Within r2SCAN, Zr<sub>4</sub>VC<sub>3</sub>N<sub>2</sub> (R-3m) is found to have a volume of 11.8 Å³/atom.
Within PET-OMat-S (machine-learned potential), Sr<sub>3</sub>PtIn<sub>3</sub>Sn<sub>2</sub> (P-62m) (uniaxial strain ε = +0.5% along [0001]) is found to have a volume of 28.7 Å³/atom.
W12C12H (P-6m2) was studied in r2SCAN, where its volume equals 10.1 Å³/atom.
MnZr3N5 (C2/m) was studied in r2SCAN, where its volume equals 11.6 Å³/atom.
Within r2SCAN, Y2Ni16Ga (R3m) is found to have a volume of 12.4 Å³/atom.
Within r2SCAN, NbFe<sub>2</sub>Ru (F-43m) is found to have a volume of 13.8 Å³/atom.
Within r2SCAN+rVV10, NaLi2PuBi2 (P-3m1) is found to have a volume of 24.7 Å³/atom.
Within r2SCAN+U, Rb2USCl5 (I4mm) is found to have a volume of 31.3 Å³/atom.
Within r2SCAN+rVV10, Ba<sub>2</sub>TbInSe<sub>5</sub> (Cmc2<sub>1</sub>) is found to have a volume of 29.7 Å³/atom.
Within r2SCAN+rVV10, Er<sub>6</sub>MnBi<sub>2</sub> (P-62m) is found to have a volume of 27.3 Å³/atom.
Within PBEsol, MgCd<sub>3</sub>Te<sub>4</sub> (I-42m) (-1.5% (110) biaxial strain) is found to have a volume of 33.5 Å³/atom.
Y3RuO7 (Amm2) was studied in r2SCAN, where its volume equals 12.8 Å³/atom.
Within rVV10, Ba3Sb2S4Te2 (R-3m) is found to have a volume of 32.2 Å³/atom.
Sc<sub>4</sub>AsSb<sub>2</sub>Bi (P2/m) (under 1 GPa) was studied in PET-MAD-S 1.6 (machine-learned potential), where its volume equals 24.2 Å³/atom.
Sn (P4<sub>3</sub>2<sub>1</sub>2) was studied in r2SCAN+rVV10, where its volume equals 30.3 Å³/atom. When Sn (I41/amd) is measured, the volume is 27.06 Å³/atom (298 K, diffraction).
Cu2SiO3 (Cmc21) was studied in HSE06, where its volume equals 12.7 Å³/atom.